Calculated properties

Q: What does r2SCAN+rVV10 give for InSnSe₃ (P1̄)?
A: The ΔE_hull is 65 meV atom⁻¹, the cohesive energy is 3.34 eV/atom, the DOS at the Fermi level is 0.24 per eV per atom, the γ_band is 2.85 mJ/(mol K²), the D_calc is 5.68 g/cm3 and the formation energy with SOC is -0.498 eV/atom.

Task: estimate the PBEsol+DMFT result for SrRh₂GeAs (Fmm2).
Answer: γ 7.680 mJ/(mol K²)

Task: estimate the r2SCAN meta-GGA result for BaSrSi4 (C2221).
Answer: ΔE_hull 13 meV atom⁻¹, cohesive energy 4.18 eV/atom, DOS at the Fermi level 0.05 per eV per atom, γ_band 0.66 mJ/(mol K²) and D_calc 3.82 g/cm3

When SrFe4Sb12 (Im-3) is measured, the bulk modulus is 91 GPa (filled skutterudite, 300 K, high-pressure synchrotron powder XRD).
Task: estimate the r2SCAN meta-GGA result for SrFe₄Sb₁₂ (Im3̄).
Answer: 300 K volume 23.39 Å3/atom, ρ(300 K) 7.40 g/cm3, static bulk modulus B0 71 GPa, K(T = 0 K) 69 GPa, K(T = 300 K) 65 GPa and heat capacity at constant pressure (T = 300 K) 416 J/(mol K)